DFT results

- CrNi2Pt8 (C2/m): r2SCAN + SOC magnetic anisotropy energy density 2.17 MJ/m³, E_MAE 0.72 meV per magnetic atom
- PrCu2Si2 (I4/mmm): r2SCAN worst-axis resistivity scaling figure of merit ρ0 × λ 16.2 ×10⁻¹⁶ Ω m²
- Al2As5Ga4P (P1), neutral Al monovacancy (VAl) (site 1 of 2), 24 atoms/cell: HSE06 calculated largest energy gap near the Fermi level 1.355 eV, calculated energy gap between occupied and unoccupied states 0.000 eV
- NiSi2 (Fm-3m), +3.6% biaxial strain in the (111) plane, other dimensions held: MACE-MPA-0 (machine-learned potential) (remark: without LO-TO splitting) ω_max(Γ) 256 1/cm
- Ca3O6Rh (R-3): r2SCAN electron effective mass m* 6.10 m_e
- Cr8Ru (I4/mmm): r2SCAN incompressibility 129 GPa
- HfPdPt2 (P4/mmm): r2SCAN 11 component of the elastic stiffness tensor in Voigt notation 347 GPa, 12 component of the elastic stiffness tensor in Voigt notation 169 GPa, 13 component of the elastic stiffness tensor in Voigt notation 178 GPa, 33 component of the elastic stiffness tensor in Voigt notation 352 GPa, 44 component of the elastic stiffness tensor in Voigt notation 132 GPa, 66 component of the elastic stiffness tensor in Voigt notation 126 GPa
- GeSb4Se7 (P-3m1): HSE06 calculated electronic band gap 0.37 eV
- Ga2In3P4Sb (Cm), sheared by +0.75% between the [100] and [010] axes: HSE06 calculated minimum direct band gap 1.177 eV, strain energy 0.134 meV atom⁻¹, shearing stress (τ) 0.228 GPa
- BaSi4O9 (P-6c2), interstitial H: r2SCAN with HSE06 band edges charge-state transition level (-/+) referenced to the VBM 4.09 eV, charge-state transition level (-/+) under the CBM 2.10 eV
- BiSbTe3 (R3m), neutral Bi vacancy, Bi-rich: r2SCAN+rVV10 formation energy before relaxation 2.23 eV
- CoGe2N2S2 (C2/m), external pressure of 2 GPa: rVV10 lowest q = 0 optical phonon frequency ν_opt (minus sign if imaginary) 133.1 1/cm
- Al8O14Si (Pmc21): r2SCAN incompressibility 124 GPa
- Ba3LaRu2O9 (P63/mmc): r2SCAN bulk modulus 116 GPa
- NaSbTe2 (R3m): PBEsol (remark: doubtful) εs 43.1
- antimony arsenide (R3m): RPBE atomic volume 28.4 Å³ per atom; vs expt.: SbAs (R-3m): volume = 25.35 Å³/atom (diffraction)
- La2NiPt0.75Ti0.25O6 (P21/c), random alloy: r2SCAN+U atomic volume 12.4 Å³ per atom
- CuPdRu2Sc4 (R-3m): r2SCAN shear elastic modulus 50.8 GPa, E 135 GPa, Poisson ratio 0.33, volumetric mass density 6.86 g/cm^3, B 132 GPa, universal anisotropy index A^U 0.10
- B2MgO6Sr2 (C2/m), mobile holes (h⁺): HSE06 + SOC S (300 K, doping 1e+18 cm⁻³) 646 μV K⁻¹, S (300 K, doping 1e+19 cm⁻³) 448 μV K⁻¹, S (300 K, doping 1e+20 cm⁻³) 253 μV K⁻¹, S (300 K, doping 1e+21 cm⁻³) 91 μV K⁻¹
- AlCrGeO6 (P42nm), temp. 600 K: r2SCAN+U frequency at 50% cumulative lattice thermal conductivity 105 1/cm, frequency at 90% cumulative lattice thermal conductivity 318 1/cm
- H6KMnRb2 (Fm-3m): r2SCAN distance between the nearest manganese and hydrogen atoms 1.67 Å, distance between the nearest potassium and hydrogen atoms 2.60 Å, distance between the nearest rubidium and hydrogen atoms 3.06 Å
- C12H10AgN12 (P-1): rVV10 density of states within about 0.4 eV of the Fermi energy 0.082 states/eV per atom
- O9SiTi2Y2 (C2/m): r2SCAN mean Bader charge on yttrium atoms 2.31 e, mean Bader charge on titanium atoms 2.34 e, mean Bader charge on silicon atoms 3.32 e, mean Bader charge on oxygen atoms -1.40 e
- rock-salt GaN (Fm-3m), start: r²SCAN: G0W0@r2SCAN min. Eg^dir (G0W0, r2SCAN start) 4.33 eV, G₀W₀/r²SCAN gap difference Eg(direct) − Eg(fundamental) 2.30 eV; vs expt.: GaN (2H, P63mc): band gap = 3.39 eV (direct)
- Ga2Mg3Y (Immm): r2SCAN enthalpy of formation -0.34 eV per atom
- CuLi2Sb (F-43m): r2SCAN number of 3d electrons per copper atom in filled states 9.8, Cu 3d-band center vs. VBM (occupied states) -3.58 eV, number of 5s electrons per antimony atom in filled states 1.6, Sb 5s-band center vs. VBM (occupied states) -10.46 eV, number of 5p electrons per antimony atom in filled states 4.6, Sb 5p-band center vs. VBM (occupied states) -3.70 eV
- CrFeV2 (P4/mmm): r2SCAN V local moment -1.41 Bohr magnetons, Cr local moment 1.71 Bohr magnetons, Fe local moment 2.29 Bohr magnetons
- Br2Cl3IK2S (Fmm2): HSE06 calculated electronic band gap 2.12 eV
- Nb3Se4 (P63/m), (11-20) surface, ending in half a plane of Se over Nb: r2SCAN mean of the two principal surface stresses (tension positive) 1.6 N/m
- amorphous Si1O0.8N0.8 on 3C-SiC: dielectric-dependent PBE0 (remark: a learned potential made the glass; this method failed its lab check) calculated Eg of the dielectric 6.428 eV
- YIr3P (I4mm): r2SCAN 11 component of the elastic stiffness tensor in Voigt notation 299 GPa, 12 component of the elastic stiffness tensor in Voigt notation 183 GPa, 13 component of the elastic stiffness tensor in Voigt notation 178 GPa, 33 component of the elastic stiffness tensor in Voigt notation 358 GPa, 44 component of the elastic stiffness tensor in Voigt notation 78.4 GPa, 66 component of the elastic stiffness tensor in Voigt notation 132 GPa
- LuNpO4 (P4/mmm): r2SCAN spontaneous magnetization 0.32 T